DFT results

diamond-cubic C, interstitial Pt (Pt_i) diffusion, charge state 0 / RPA+ on HSE06's orbitals (remark: HSE06's own value at that k-point differs by 0.41 eV from that with the cell's usual sampling, so the defect's levels disperse or its state differs) / Em (3D): 4.68 eV
Li2B6O9F2 [Cc] / r2SCAN / elastic constant C44: 18.4 GPa / elastic constant C55: 19.6 GPa / elastic constant C66: 36.4 GPa / elastic constant C15: 11.7 GPa / elastic constant C25: 13.0 GPa / elastic constant C35: 22.8 GPa
rock-salt NdBi / HSE06 (remark: 4f levels left out) / calculated energy gap: 0.00 eV
W3MoS8 [P-6m2], electrons / r²SCAN + spin-orbit coupling (remark: The undoped crystal's own electrons and holes change the coefficient by 10 μV/K or more up to 10¹⁸ per cm³ at 900 K, and the second set's often at heavier doping and lower temperature too. Those values hang on the gap, and on giving electrons and holes the same relaxation time. r2SCAN usually makes a gap too narrow) / Seebeck coefficient S at T = 600 K and doping concentration 1e+18 cm⁻³: -629 μV K⁻¹ / Seebeck coefficient S at T = 600 K and doping concentration 1e+19 cm⁻³: -432 μV K⁻¹ / Seebeck coefficient S at T = 600 K and doping concentration 1e+20 cm⁻³: -248 μV K⁻¹ / Seebeck coefficient S at T = 600 K and doping concentration 1e+21 cm⁻³: -107 μV K⁻¹
Ba2LaO3 [Immm] / r2SCAN / La–O nearest-neighbor distance: 2.49 Å / Ba–O nearest-neighbor distance: 2.70 Å
CsAsSe2 [Pbca], interstitial Se, in the growth that favours it most / r²SCAN+rVV10 with HSE06 band edges (remark: further charges may be stable) / formation energy (charge 0, Fermi level at VBM): 0.79 eV / formation energy (charge -2, Fermi level at VBM): 3.54 eV
CaNiBi2 [P4/nmm] / r²SCAN+rVV10 / DOS at EF with SOC: 0.62 per eV per atom
an amorphous solid of 38.3% CaO, 18.5% Al2O3, 36.8% SiO2, 6.5% MgO by moles / r²SCAN+rVV10 (remark: a learned potential made the glass; this method failed its lab check; its conductivities tend to be low) / Allen-Feldman thermal conductivity at 300 K: 0.955 W/(m K) / thermal diffusivity α at 300 K: 0.448 mm²/s
NiIrTe4 [P2/m] / r²SCAN+rVV10 / elastic constant C11: 61.1 GPa / elastic constant C12: 24.5 GPa / elastic constant C13: 36.9 GPa / elastic constant C22: 150 GPa / elastic constant C23: 49.6 GPa / elastic constant C33: 146 GPa
KEuO2 [P6_3/mmc] / r2SCAN / O 2p orbital occupancy per atom: 4.9 / centroid of the occupied O 2p PDOS (E_VBM = 0): -2.30 eV
Y6IrBi2 [P-62m] / r²SCAN+rVV10 / DOS at EF: 0.46 per eV per atom
Ca2Pt4AgSi3 [P-4m2] / r2SCAN / ρλ figure of merit along the worst transport axis: 21.9 ×10⁻¹⁶ Ω m²
Cs6AuH4 [Cmcm] / r²SCAN+rVV10 / DOS at EF with SOC: 0.40 per eV per atom
La5InTe4 [I4/m] / r²SCAN+rVV10 / mean atoms-in-molecules (AIM) basin volume for La: 25.2 Å³ / mean atoms-in-molecules (AIM) basin volume for In: 44.0 Å³ / mean atoms-in-molecules (AIM) basin volume for Te: 43.0 Å³
Hf2In [P6_3/mmc] / r2SCAN / absorption cross section per unit volume of a small sphere in water from 400 to 700 nm: 13 μm²/μm³ / absorption cross section per unit volume of a small sphere in water from 700 to 1350 nm: 5.4 μm²/μm³
Ti2VSSe5 [P3m1], constrained to the Hf2VSSe5 lattice / PBEsol+DMFT / calculated energy gap: 0.00 eV
La2Ag3AuSi4 [C222], pressurized to 4.5 GPa / r2SCAN / lowest optical phonon frequency at Γ (imaginary shown as negative): 77.98 1/cm
YGaS3 [Ama2], S_Ga center / r²SCAN+rVV10 with HSE06 band edges (remark: further charges may be stable) / unpaired electron count at charge +3: 0.00 / unpaired electron count at charge +1: 0.00 / unpaired electron count at charge 0: 1 / unpaired electron count at charge -1: 0.00 / unpaired electron count at charge -2: 1
Fd-3m ZnGa2O4(111) on top of P6_3/mmc InGaO3(0001) / r²SCAN+rVV10 with HSE06 band edges / VBO (ZnGa2O4 − InGaO3): 0.69 eV / CBO (ZnGa2O4 − InGaO3): 1.81 eV
Ag6GeO4(SO4) [I4_1/amd], electrons as charge carriers / HSE06 + spin-orbit coupling / Seebeck coefficient S at T = 300 K and doping concentration 1e+18 cm⁻³: -429 μV K⁻¹ / Seebeck coefficient S at T = 300 K and doping concentration 1e+19 cm⁻³: -236 μV K⁻¹ / Seebeck coefficient S at T = 300 K and doping concentration 1e+20 cm⁻³: -79 μV K⁻¹
AgFe2Cl8 [C2/m] / r²SCAN+U+rVV10 / separation of the two highest valence bands in the VBM spin channel: 0.05 eV
YRh4Al8 [I4/mmm] / r2SCAN / width of the energy range where the principal components of Re ε differ in sign: 0.00 eV / mean imaginary dielectric constant ε₂ due to interband transitions at wavelengths of 800 to 2500 nm: 49
La4Al5Br2 [Cmmm] / r2SCAN / average volume per atom: 28.0 Å³ per atom [experiment: volume 27.27 Å³/atom (diffraction)]
CrFeNi2 [P4/mmm] / r2SCAN / absorption cross section per unit volume of a small sphere in water from 400 to 700 nm: 8.9 μm²/μm³ / absorption cross section per unit volume of a small sphere in water from 700 to 1350 nm: 2.2 μm²/μm³